Calculated properties

1. CuIrSc₂ [#123]: r²SCAN energy above the convex hull 22 meV per atom, cohesive energy E_c 5.49 eV/atom, Fermi-level density of states 0.54 per eV per atom, unrenormalized Sommerfeld coefficient γ_0 5.12 mJ/(mol K²), density ρ 8.58 g/cm³, ΔE_f with SOC -0.710 eV/atom
2. WTi [#74]: PBEsol+DMFT Sommerfeld coefficient γ 5.430 mJ/(mol K²)
3. Bi₃CuLa₅ [#193]: r2SCAN+rVV10 heat capacity at constant volume (50 K) 140.4 J/(mol K), heat capacity at constant volume (100 K) 197.1 J/(mol K), heat capacity at constant volume (200 K) 216.9 J/(mol K), heat capacity at constant volume (298 K) 221.4 J/(mol K), heat capacity at constant volume (600 K) 224.1 J/(mol K), heat capacity at constant volume (1000 K) 224.1 J/(mol K)
4. Ba2MgSeO6 [Fm-3m]: r²SCAN heat capacity at constant volume (50 K) 28 J/(mol K), heat capacity at constant volume (100 K) 83 J/(mol K), heat capacity at constant volume (200 K) 160 J/(mol K), heat capacity at constant volume (298 K) 199 J/(mol K), heat capacity at constant volume (600 K) 234 J/(mol K), heat capacity at constant volume (1000 K) 244 J/(mol K)
5. AgBiOF2 [Cmcm]: r²SCAN heat capacity at constant volume (50 K) 38.0 J/(mol K), heat capacity at constant volume (100 K) 70.5 J/(mol K), heat capacity at constant volume (200 K) 101.5 J/(mol K), heat capacity at constant volume (298 K) 112.5 J/(mol K), heat capacity at constant volume (600 K) 121.5 J/(mol K), heat capacity at constant volume (1000 K) 123.5 J/(mol K)
6. cubic spinel Ge₃N₄: r2SCAN, harmonic, at constant volume lattice specific heat at 298 K in the harmonic approximation (r2SCAN) 115.5 J/(mol K)
7. Ni₄YB [#191]: PBEsol+DMFT at 600 K with a fixed double counting, paramagnetic DMFT bandgap E_g in the PM phase 0.0 eV, DMFT mass enhancement 1/Z 1.31, linear specific-heat coefficient γ (DMFT, per f.u.) 6.2 mJ/(mol K²), largest instantaneous local magnetic moment along one axis from DMFT 1.03 μ_B, largest long-lived local moment along one axis in paramagnetic DMFT 0.09 μ_B; vs measured: band gap 0 eV (a metal, no gap), Sommerfeld coefficient 14.1 mJ/(mol K²) (at a low temperature, from the heat capacity)
8. Ag₄CuCa₅ [#123]: r²SCAN energy above the convex hull 50 meV per atom, cohesive energy E_c 2.80 eV/atom, Fermi-level density of states 0.78 per eV per atom, unrenormalized Sommerfeld coefficient γ_0 18.4 mJ/(mol K²), density ρ 4.73 g/cm³